DFT results

Task: estimate the r²SCAN+rVV10 result for the ZrIn2F6(110) surface (C2/m, no. 12) (In termination above F).
Answer: mean in-plane tensile surface stress 0.2 N/m

Task: estimate the HSE06 result for the W_In-F_O associate in IGZO (P2/m, no. 10) (chemically ordered alloy) (remark: F_O–W_In(+4) may not be converged).
Answer: (3+/4+) CTL above the VBM 1.65 eV and (3+/4+) CTL below the CBM 1.33 eV

Task: estimate the r²SCAN+rVV10 result for melt-quenched amorphous Ge–Se–S (39 at.% Ge, 53 at.% Se and 8 at.% S) (remark: a learned potential made the glass; its conductivities tend to be high).
Answer: minimum thermal conductivity κ_min at room temperature from the Cahill model 0.32 W/(m·K), high-temperature minimum thermal conductivity (Cahill model) 0.32 W/(m·K), speed of sound (longitudinal) 2.53 km/s and transverse sound speed cT 1.42 km/s

Q: What does r2SCAN give for VK2O2F3 (Pnma, no. 62)?
A: The elastic shear modulus is 21.8 GPa, the Young's modulus is 55.1 GPa, the Poisson's ratio is 0.27, the D_calc is 3.10 g/cm³, the bulk modulus (K) is 39.0 GPa and the universal elastic anisotropy index is 0.22.

Q: What does HSE06 give for orthorhombic lanthanum gallate?
A: The calculated band-gap energy is 5.4 eV.
Experimentally, LaGaO3 (Pnma) has a band gap of 4.4 eV.

Q: What does r2SCAN give for monoclinic Y4Al2O9?
A: The percentage change in lattice constant a for a volume change of 1% is 0.34, the percentage b-axis strain at 1% volumetric strain is 0.32 and the Δc/c (%) per 1% ΔV/V is 0.35.

Q: What does r²SCAN with HSE06 band edges give for Si_Ga in Ga6Ca5O14 (Cmc2_1, no. 36) (8b (0.14 0.15 0.74), allowed μi giving the lowest defect E_form) (remark: further charges may be stable)?
A: The formation energy (EF = Eg/2) is -0.46 eV.

Task: estimate the r²SCAN+rVV10 result for CaTl3Rb3Cl8 (R-3m, no. 166).
Answer: energy above the ground-state hull 42 meV per atom, cohesive energy of the solid 3.42 eV per atom, D_calc 3.77 g/cm³ and DFT+SOC formation energy -1.902 eV per atom